Simulation summary

When Ca3Zn4Si2 (C2/m) is calculated with r²SCAN, the B$_{0}$ is 54 GPa.

When Zr$_{5}$C$_{4}$O (Immm) is calculated with r²SCAN, the B$_{0}$ is 224 GPa.

When CePt3B (P4mm) is calculated with r²SCAN, the B$_{0}$ is 177 GPa. In the lab, CePt3B (P4mm) shows a bulk modulus of 155 GPa (synchrotron powder XRD in a diamond anvil cell with He).

When Mg$_{3}$Y$_{2}$ (P4/mmm) is calculated with MEAM (force field), the B$_{0}$ is 43 GPa.

When Zr$_{6}$Re$_{6}$AlSi$_{5}$ (P$\bar{6}$2m) is calculated with r²SCAN, the B$_{0}$ is 213 GPa.

We ran r2SCAN+U on Ca$_{3}$Cr$_{2}$O$_{7}$ (Cmc2$_{1}$) and found that its B$_{0}$ is 165 GPa.

We ran r²SCAN on Y$_{2}$SeO$_{6}$ (P2$_{1}$2$_{1}$2$_{1}$) and found that its B$_{0}$ is 148 GPa.

When Ti$_{6}$N (Cmmm) is calculated with HSE, the B$_{0}$ is 142 GPa.

When strontium tantalum oxynitride (Cc) is calculated with r²SCAN, the B$_{0}$ is 156 GPa.

When magnesium orthosilicate (Fd$\bar{3}$m) is calculated with r²SCAN, the B$_{0}$ is 192 GPa. In the lab, it shows a bulk modulus of 184 GPa (γ (γ-spinel), adiabatic).

When NiCuIn$_{4}$ (P4/mmm) is calculated with GGA-PBEsol, the B$_{0}$ is 82 GPa.

We ran r2SCAN+rVV10 on β-hafnium molybdate and found that its B$_{0}$ is 111 GPa.